DFT results

Formula	Space group	Case	lab value	Theory	Remark	Result
15R-zinc(II) sulfide	R3m	N at the S position, 3a position (0, 0, 0.32), optimal growth conditions for forming this defect	-	r2SCAN with HSE06 band edges	further charges may be stable	E_form (EF at midgap) 1.46 eV
I2NbSe2	C2/m	-	-	HSE06+D3	-	lowest zone-center optical phonon frequency (negative if imaginary) 48.61 cm⁻¹
InTe2Y	P2/m	-	-	r2SCAN+rVV10	-	minimum Y–Te interatomic distance 3.08 Å; minimum In–Te interatomic distance 3.16 Å
AlLa2MnS6	P21/c	-	-	r2SCAN shifted to the HSE06 gap	-	computed absorption onset energy minus bandgap 0.23 eV; absorption threshold for vertical transitions at α = 10 μm⁻¹ 1.68 eV; direct absorption coefficient at 589 nm 13 per μm; photovoltaic efficiency limit of a 0.5 μm film from direct optical transitions 26.5 %
Ta6AlSn	Pm-3	-	-	r2SCAN	-	tantalum 5d density of states at the Fermi energy per eV per tantalum atom 1.58; aluminum 3p density of states at the Fermi energy per eV per aluminum atom 0.47; tin 5s density of states at the Fermi energy per eV per tin atom 0.040; tin 5p density of states at the Fermi energy per eV per tin atom 0.30
GdMnGe	P4/nmm	-	-	r2SCAN	-	G 56 GPa; Young modulus 135 GPa
indium monobismuthide (InBi)	P4/nmm	-	-	r2SCAN + spin-orbit coupling	The undoped crystal's own electrons and holes change the coefficient by 10 μV/K or more up to 10²⁰ per cm³ at 300 K, up to 10²¹ at 600 K and up to 10²¹ at 900 K, and the second set's often at heavier doping and lower temperature too. Those values hang on the overlap, and on giving electrons and holes the same relaxation time. r2SCAN can close a real gap. HSE06 gives these bands no gap	intrinsic a-axis conductivity per unit relaxation time (σa/τ) at T = 300 K 74 ×10¹⁸ per Ω m s; intrinsic a-axis conductivity per unit relaxation time (σa/τ) at T = 600 K 82 ×10¹⁸ per Ω m s; intrinsic a-axis conductivity per unit relaxation time (σa/τ) at T = 900 K 95 ×10¹⁸ per Ω m s; conductivity-to-relaxation-time ratio (undoped, c direction, 300 K) 36 ×10¹⁸ per Ω m s; conductivity-to-relaxation-time ratio (undoped, c direction, 600 K) 40 ×10¹⁸ per Ω m s; conductivity-to-relaxation-time ratio (undoped, c direction, 900 K) 46 ×10¹⁸ per Ω m s
CrVO4-type iron(III) vanadate	-	-	FeVO4 (P-1): Néel temperature = 22 K (for Fe, of the Fe moments, by heat capacity and magnetic susceptibility, on a polycrystal)	r2SCAN+U	-	Néel temperature 33 K; molecular-field ordering temperature 86 K; paramagnetic Curie temperature θp -105 K; magnon band width 8.2 meV; spin-wave velocity vsw (maximum) 3.4 km/s; lowest spin-wave speed c_min 1.1 km/s
Ba2H10Mg3	C2/m	-	-	r2SCAN	-	bulk-to-shear modulus ratio 1.47; longitudinal wave speed cL 5.03 km/s; transverse acoustic velocity 3.00 km/s; average acoustic velocity 3.33 km/s; Debye temperature 425 K; minimum lattice thermal conductivity 1.1 W/m·K
Ba2MoO6Sr	P21/c	-	-	r2SCAN+U	-	formation enthalpy -2.8 eV per atom
Ga5NPAs3	Cm	at 6 GPa	-	GFN1-xTB (tight binding)	-	mean atomic volume 19 Å³/atom
Cs2GeBr5F	I4mm	-	-	r2SCAN+rVV10	-	minimum Ge–F interatomic distance 1.79 Å; minimum Ge–Br interatomic distance 2.50 Å; minimum Cs–Br interatomic distance 3.71 Å
AsGa2InN2	P3m1	+2.4% (10-10) biaxial strain	-	SevenNet-l3i5 (machine-learned potential)	-	lowest zone-center optical phonon frequency (negative if imaginary) 56.47 cm⁻¹
cupric phosphate (Cu3(PO4)2)	P-1	temperature: 300 K	-	r2SCAN	-	median speed of the phonons responsible for heat conduction along the easiest heat-flow direction 2.5 km/s; median lifetime of heat-carrying phonons along the direction of highest thermal conductivity 6.0 ps
Pd8SiTe2	C2/m	-	-	r2SCAN	-	spectral extent of optical hyperbolicity 0.00 eV; mean imaginary part of the interband dielectric function from 800 to 2500 nm 36
C17H10ClN3O2	P-1	-	-	r2SCAN+rVV10	-	ΔE_hull 322 meV/atom; energy of cohesion 5.38 eV per atom; density ρ 1.66 g cm⁻³
molybdenum monophosphide (MoP)	Pnma	-	-	r2SCAN	-	Drude plasma energy ħΩ_p 3.44 eV; Fermi-surface rms average of vF 3.76 ×10⁵ m/s; interconnect figure of merit ρλ 16.4 ×10⁻¹⁶ Ω m²; lowest free-carrier plasma energy 2.63 eV; max. plasma freq. 3.96 eV; figure of merit ρλ along the optimal transport axis 12.6 ×10⁻¹⁶ Ω m²
BaF2Sr	R-3m	-	-	LDA	-	lowest zone-center optical phonon frequency (negative if imaginary) 72.01 cm⁻¹
BaCO3	C2/m	-	-	r2SCAN	-	energy separation ΔE to the next valence band 0.13 eV
C30H24Cl6N4O8Zn2	P-1	-	-	r2SCAN+rVV10 shifted to the HSE06 gap	-	long-wavelength index of refraction 1.79; clamped-ion dielectric permittivity ε(∞) 3.20; n(589 nm) 1.85; birefringence Δn at long wavelengths 0.326; 589 nm birefringence 0.376; reciprocal dispersive power 15
C7H4BClF3KO	P21/c	-	-	r2SCAN+rVV10	-	mean net atomic charge of F from Bader analysis -0.86 e
orthorhombic Sr2PdO3(001) on trigonal BaMg2Sb2(0001)	-	-	-	r2SCAN+rVV10	-	work of separation (WoS) 1.27 J m-2; minimum distance across the interface d_min 1.98 Å; dipole-induced potential shift at the interface -1.49 eV
Mg5Rh6Sb	Immm	-	-	r2SCAN	-	formation enthalpy -0.6 eV per atom
Ir7Nb	Fm-3m	-	-	PBEsol	-	room-temperature resistivity 10 micro-ohm cm